First-principles data

| crystal | symmetry | theory | remark | result | observed |
|---|---|---|---|---|---|
| LaFe4Sb12 | Im-3 | LAK | - | m_spin(Fe) 2.53 Bohr magnetons | - |
| L12 Fe3Pt | Pm-3m | r²SCAN | - | m_spin(Fe) 3.11 Bohr magnetons; m_spin(Pt) 0.38 Bohr magnetons | ordered moment 2.7 μB (for Fe), ordered moment 0.5 μB (ordered fcc, for Pt) |
| Bi2Fe4O9 | Pbam | r2SCAN+D3 | D3 may have made this false | m_spin(Fe) 3.81 Bohr magnetons; m_spin(O) 0.20 Bohr magnetons | ordered moment 3.73 μB (single crystal, for Fe, 15 K, single-crystal neutron diffraction) |